According to HSE06, C14H12ClNO (Pc, monoclinic) has a calculated band gap of 3.34 eV.
At the HSE06+D3(BJ) level, a sheet of PVS4 (C2/m) (1 layer) (remark: doubtful) shows a calculated band gap of 0.95 eV.
At the HSE06 level, C13H16Ru (P-1, triclinic) shows a calculated band gap of 4.20 eV.
At the LDA+SOC level, YGaI (P-3m1, trigonal) shows a calculated band gap of 0.00 eV.
At the HSEsol level, PbBi2TiO6 (R3, rhombohedral) shows a calculated band gap of 2.94 eV.
According to r2SCAN, AgBe2AlO4 (P-3m1, trigonal) has a calculated band gap of 2.38 eV.
At the HSEsol level, C2Cl2FNS (P212121) (+1.2% biaxial strain in the (001) plane) shows a calculated band gap of 5.15 eV.
According to r2SCAN, Fr6O2IBr (P-6m2, hexagonal) has a calculated band gap of 1.71 eV.
According to HSE06, In2Al5P3As4 (R3m, rhombohedral) (under uniaxial strain of -1.5% in the [0001] direction) has a calculated band gap of 2.00 eV.
At the HSE06 level, Sr2SnO4 (P4_2/ncm, tetragonal) (+2.4% (001) biaxial strain) shows a calculated band gap of 4.28 eV. Experiment gives unstrained Sr2SnO4 (Cmce) an optical gap of 4.6 eV (roughly, at an unstated temperature, by optical absorption).
At the r2SCAN level, Li2(SH)(SeH) (Pmc21) shows a calculated band gap of 3.49 eV.
According to HSE06, K3Bi2ScS6 (C2/m, monoclinic) has a calculated band gap of 2.63 eV.
At the PBEsol level, LuZnPO (R-3m) (+2.4% uniaxial strain along [0001], other dimensions held) shows a calculated band gap of 0.73 eV.
According to HSE06, an atomically thin sheet of ScAlCl6 (+0.75% in-plane biaxial strain) has a calculated band gap of 5.37 eV.
According to HSE06@PBE, Ca2ZrSnS6 (P21/c) (+0.8% biaxial strain in the (001) plane) has a calculated band gap of 1.50 eV.
According to HSE06, SrMgTe2 (R-3m, rhombohedral) has a calculated band gap of 2.48 eV.
According to r2SCAN, inverse perovskite Lu3InN has a calculated band gap of 0.00 eV.
According to TASK, lithium niobate-type ZnGeO3 (-0.8% (11-20) biaxial strain) has a calculated band gap of 3.18 eV.
According to HSE06, Co4Sc3Cr2V3O16 (P1, triclinic) has a calculated band gap of 2.76 eV.
At the PBEsol level, the (010) surface of Ba2Cu2BiS5 (C2/m) (4.0 Å film) shows a calculated band gap of 0.00 eV.
According to HSE06, C6H22N4O16P4Zn4 (P-1, triclinic) has a calculated band gap of 6.34 eV.
According to r²SCAN+D4, Ba2B6O9(OH)4 (P2_1, monoclinic) has a calculated band gap of 6.13 eV.
According to HSE06, BiRh2AsTe2 (P2_1, monoclinic) has a calculated band gap of 0.50 eV.
At the HSE06 level, Ag2PbFeF8 (P2/m) shows a calculated band gap of 0.76 eV.
According to HSE06, Ca2CoZrO6 (P2_1/c, monoclinic) has a calculated band gap of 2.75 eV.
According to r2SCAN, BaPd2P (Cmmm, orthorhombic) has a calculated band gap of 0.00 eV.
At the HSE06 level, Cu2HgSiTe2S2 (C2, monoclinic) shows a calculated band gap of 1.01 eV.
According to GW (G0W0 from r²SCAN), MgZrN2 (R-3m, rhombohedral) has a calculated band gap of 2.14 eV.
According to HSE06, rock-salt ThGe has a calculated band gap of 0.00 eV.
At the HSE06 level, CuSO4 (Pnma, orthorhombic) shows a calculated band gap of 3.82 eV.
At the BEEF-vdW level, AgAlSnSe4 (I-4, tetragonal) shows a calculated band gap of 1.13 eV. As measured, AgAlSnSe4 (tetragonal) has a band gap of 1.85 eV.
At the r²SCAN+U level, AgCu2F5 (P2_1/m, monoclinic) shows a calculated band gap of 2.22 eV.